{"compound": "Sr2WO5", "space_group": "No. 62", "method": "HSE", "calculated VBM–CBM gap [eV]": 4.36, "lab value": "Sr2WO5 (Pna21): band gap = 4.0 eV (powder, UV-vis diffuse reflectance)"}
{"compound": "Ir4Rh", "space_group": "No. 87", "system": "(110) facet, 4.3 Å slab", "method": "GGA-PBEsol", "E_surf [J/m²]": 3.63}
{"compound": "Pb2Cu(OH)4Cl2", "space_group": "No. 99", "method": "r2SCAN+U+rVV10", "volume per atom [Å^3/atom]": 14.3, "lab value": "volume = 14.63 Å³/atom (diffraction)"}
{"compound": "Ni3Zn", "space_group": "No. 139", "method": "r2SCAN+SOC", "magnetization M [μ_B/atom]": 0.37}
{"compound": "Eu3TcO6", "space_group": "No. 148", "method": "r²SCAN", "number of 2p electrons per oxygen atom in filled states": 4.8, "E_F-referenced center of mass of the occupied O 2p partial DOS [eV]": -3.98}
{"compound": "AlPSe2S2", "space_group": "No. 16", "system": "holes", "method": "HSE06 + SOC", "max. power factor/τ (T = 300 K) [×10¹⁰ W/(m K² s)]": 5.2, "max. power factor/τ (T = 600 K) [×10¹⁰ W/(m K² s)]": 11, "max. power factor/τ (T = 900 K) [×10¹⁰ W/(m K² s)]": 14}
{"compound": "VNiAl2", "space_group": "No. 123", "method": "r²SCAN", "shortest Ni–Al bond length [Å]": 2.60, "shortest V–Al bond length [Å]": 2.60}
{"compound": "Ni5CuAl4", "space_group": "No. 123", "method": "BEEF-vdW", "elastic stiffness constant C44 [GPa]": 115.2, "ν_H": 0.343}
{"compound": "RaMnF5", "space_group": "No. 19", "method": "r2SCAN+U", "⟨V_Bader⟩(Ra) [Å3]": 26.7, "⟨V_Bader⟩(Mn) [Å3]": 7.6, "⟨V_Bader⟩(F) [Å3]": 14.2}
{"compound": "PbAt2", "space_group": "No. 166", "system": "sheet, 1-layer slab", "method": "r2SCAN+rVV10", "cleaving energy [J/m²]": 0.21}
{"compound": "rock-salt BaO", "method": "Boltzmann equation in r2SCAN", "⟨Γ/ω⟩ (phonon BTE, r2SCAN, 600 K) [%]": 24.73}
{"compound": "Ba4SrIr3O12", "space_group": "No. 12", "method": "HSE", "calculated minimum direct energy gap [eV]": 1.06}
{"compound": "V3O5", "space_group": "P-1", "system": "neutral O vacancy, site 2i at 0.27 0.83 0.55, O-rich", "method": "r2SCAN+U", "ΔM_tot [μB]": 2}
{"compound": "CaMg5Pd6", "space_group": "No. 10", "method": "r²SCAN", "absorptive part of the interband relative permittivity at 3 eV": 6.0, "absorptive part of the interband relative permittivity at 5 eV": 3.7}
{"compound": "Sc2RuGaC", "space_group": "No. 123", "method": "r²SCAN", "bulk modulus B [GPa]": 140}
{"compound": "Sr3CaPd", "space_group": "No. 12", "method": "r²SCAN", "volume-normalized absorption cross section of a small nanosphere in water (400–700 nm) [μm²/μm³]": 63, "volume-normalized absorption cross section of a small nanosphere in water (700–1350 nm) [μm²/μm³]": 6.6}
{"compound": "Al0.4375Ga0.5625As0.5P0.5/InxGa1−xP (x = 0.3125) heterojunction (substrate: GaAs(001))", "method": "HSE06 + SOC", "CBO (In0.3125Ga0.6875P − Al0.4375Ga0.5625As0.5P0.5) [eV]": 0.090, "VBO (Al0.4375Ga0.5625As0.5P0.5 − In0.3125Ga0.6875P) [eV]": 0.007, "calculated band gap of Al0.4375Ga0.5625As0.5P0.5 [eV]": 1.863, "calculated band gap of In0.3125Ga0.6875P [eV]": 1.960}
{"compound": "SrLaAl3O7", "space_group": "No. 35", "method": "r²SCAN", "average partial charge on strontium by Bader partitioning [e]": 1.65, "average partial charge on lanthanum by Bader partitioning [e]": 2.22, "average partial charge on aluminum by Bader partitioning [e]": 2.55, "average partial charge on oxygen by Bader partitioning [e]": -1.65}
{"compound": "Hf5In3P", "space_group": "No. 193", "method": "r²SCAN", "L*": 76, "CIELAB a*": 0.00, "b*": 4, "CIELAB chroma C*": 4}
{"compound": "2H-MoS2", "method": "r2SCAN+rVV10", "lattice contribution to the thermal conductivity along a at room temperature (Boltzmann transport, r2SCAN functional) [W m⁻¹ K⁻¹]": 99.37, "lattice thermal conductivity along the b axis at room temperature (BTE, r2SCAN) [W m⁻¹ K⁻¹]": 99.37, "κ_L along c at room temperature (r2SCAN-BTE) [W m⁻¹ K⁻¹]": 4.33, "MFP below which phonons contribute 50% of κ_lat at room temperature (r²SCAN, BTE) [nm]": 157.2, "isotopically pure average lattice thermal conductivity at room temperature (r2SCAN, BTE) [W m⁻¹ K⁻¹]": 81.08, "proportion of heat-carrying phonon scattering due to four-phonon interactions in an r2SCAN BTE calculation at room temperature [%]": 2.0, "lab value": "thermal conductivity = 50 W/(m K) (in the basal plane, bulk), thermal conductivity = 4.75 W/(m K) (along c, 295 K, time-domain thermoreflectance)"}
{"compound": "ScGeTe", "space_group": "No. 129", "method": "r²SCAN", "EFG V_zz (Sc) [×10²¹ V/m²]": 0.98, "asymmetry parameter of the electric field gradient at Sc": 0.00, "magnitude of the Sc quadrupole coupling constant [MHz]": 5.21, "highest NQR transition frequency for Sc [MHz]": 1.12, "EFG V_zz (Ge) [×10²¹ V/m²]": -13.9, "asymmetry parameter of the electric field gradient at Ge": 0.00}
{"compound": "MgCd2O3", "space_group": "No. 36", "system": "neutral Mg monovacancy, Mg-rich growth conditions", "method": "r²SCAN", "energy of formation [eV]": 9.39}
{"compound": "Ba4CaInAl5", "space_group": "No. 187", "method": "r²SCAN", "modulus of elasticity in shear [GPa]": 18.7, "Young modulus [GPa]": 46.5, "lateral contraction ratio ν": 0.24, "density ρ [g/cm3]": 4.04, "incompressibility K [GPa]": 30.0, "elastic anisotropy index Aᵁ": 0.46}
{"compound": "CsBeAsO4", "space_group": "No. 33", "method": "r²SCAN", "modulus of elasticity in shear [GPa]": 31.1, "Young modulus [GPa]": 78.7, "lateral contraction ratio ν": 0.27, "density ρ [g/cm3]": 4.34, "incompressibility K [GPa]": 54.9, "elastic anisotropy index Aᵁ": 0.88}
{"compound": "Ni2AuIn2", "space_group": "P3m1", "method": "v2-sregTM", "density of states within about 0.4 eV of the Fermi energy [states/eV per atom]": 0.564}
{"compound": "Cs3ZnH5", "space_group": "I4/mcm", "method": "r²SCAN", "single-crystal elastic constant C11 [GPa]": 21.1, "single-crystal elastic constant C12 [GPa]": 8.6, "single-crystal elastic constant C13 [GPa]": 8.5, "single-crystal elastic constant C33 [GPa]": 29.8, "single-crystal elastic constant C44 [GPa]": 9.5, "single-crystal elastic constant C66 [GPa]": 10.3}
{"compound": "K2S3O6", "space_group": "No. 62", "method": "HSE", "ε_inf": 2.37, "RI": 1.54, "birefringence Δn": 0.104, "reflectivity below the band gap": 0.045, "α_e [Å³ per formula unit]": 14.4, "lab value": "refractive index = 1.4934 (K5_1 type, at 589 nm, least principal value)"}
{"compound": "La7Pd5In6Ge3", "space_group": "P-6", "method": "r²SCAN", "ρλ along the worst axis [×10⁻¹⁶ Ω m²]": 84.4}
{"compound": "WO2F2", "space_group": "Pmc21", "method": "r²SCAN", "refractive index n_a (E ∥ a)": 1.383, "n_b": 1.719, "refractive index for light polarized along the c axis": 1.744}
{"compound": "Zr2PdSb3", "space_group": "No. 115", "system": "+3% biaxial strain in (001), no Poisson relaxation", "method": "r²SCAN", "density of states within about 0.2 eV of the Fermi energy [states/eV per atom]": 0.498, "E_strained − E_unstrained [meV atom⁻¹]": 28.61, "direction-averaged in-plane stress σ_ip (positive for tension) [GPa]": 6.325}
{"compound": "crystalline AgNi–amorphous HfO2 interface, with 4.5 interfacial O atoms per nm²", "method": "r2SCAN with HSE06 band edges", "remark": "a learned potential made the glass; doubtful", "Schottky barrier Φ_p [eV]": 2.586}
{"compound": "CaAu2Sb", "space_group": "No. 225", "method": "r²SCAN", "absorptive part of the interband relative permittivity at 0.5 eV": 36, "absorptive part of the interband relative permittivity at 0.75 eV": 24, "absorptive part of the interband relative permittivity at 1 eV": 28, "absorptive part of the interband relative permittivity at 1.25 eV": 35, "absorptive part of the interband relative permittivity at 1.5 eV": 27, "absorptive part of the interband relative permittivity at 2 eV": 12}